Compound & Symmetry & Case & Method & Result & measured \\
\hline
Be3PdTe4 & P-4m2 & - & HSE06 & calculated direct gap Eg^dir 2.05 eV & - \\
Nb3ZrS6 & P6322 & - & HSE06 & calculated direct gap Eg^dir 0.55 eV & - \\
Ba2OTe & Cmcm & - & r²SCAN+rVV10 & calculated direct gap Eg^dir 1.97 eV; calculated band gap with SOC 1.88 eV & Ba2OTe (P4/nmm): optical gap 3.0 eV (approximate value); Ba2OTe (P4/nmm): band gap 2.93 eV (single crystal, optical absorption edge) \\
CsFeH3CP2O10 & P21/c & - & HSE06 & calculated direct gap Eg^dir 4.18 eV & - \\
2H-tin disulfide & - & - & HSE06+D3 & calculated direct gap Eg^dir 2.84 eV; calculated band gap with SOC 2.19 eV; theoretical density 4.65 g cm⁻³; formation energy with respect to competing phases -81 meV/atom & smallest direct gap 2.88 eV (CdI2 type (C6), direct transition, optical absorption), band gap 2.2 eV (298 K, direct), density 4.5 g/cm³ (berndtite, synthetic) \\
InSrRbBr6 & P-31c & - & HSE06 & calculated direct gap Eg^dir 4.13 eV; calculated band gap with SOC 4.03 eV & - \\
zinc-blende GaP & F-43m & on the r2SCAN structure & evGW0 & calculated direct gap Eg^dir 2.99 eV & smallest direct gap 2.77 eV (E0 transition) \\
PuCs2O2F4 & C2/m & - & HSE06 & calculated direct gap Eg^dir 4.00 eV & - \\
Zr2FeNiSb2 & I-42d & - & HSE06 & calculated direct gap Eg^dir 1.54 eV; calculated band gap with SOC 0.91 eV; calculated minimum direct band gap with spin-orbit coupling 1.53 eV & - \\
Cd3Ag2P10 & R3m & - & HSE06 & calculated direct gap Eg^dir 1.69 eV; calculated band gap with SOC 1.51 eV & - \\
phosphorus trifluoride (PF3) & I-43d & - & HSE06+D3 & calculated direct gap Eg^dir 7.06 eV; theoretical density 1.91 g cm⁻³; formation energy with respect to competing phases 31 meV/atom & - \\
Fe2MgBiO6 & R3 & - & HSE06 & calculated direct gap Eg^dir 1.46 eV & - \\
C16H10HgN4S4 & C2 & - & HSE06 & calculated direct gap Eg^dir 3.44 eV; calculated band gap with SOC 3.44 eV; calculated minimum direct band gap with spin-orbit coupling 3.44 eV & - \\
Fr2MnCl6 & Fm-3m & - & r²SCAN+U+rVV10 & calculated direct gap Eg^dir 1.33 eV; calculated band gap with SOC 1.29 eV & - \\
Rb3OI & P63/mmc & - & r²SCAN+rVV10 & calculated direct gap Eg^dir 1.08 eV; calculated band gap with SOC 1.08 eV & - \\
V5CrO12 & C2 & - & r²SCAN+U & calculated direct gap Eg^dir 0.99 eV & - \\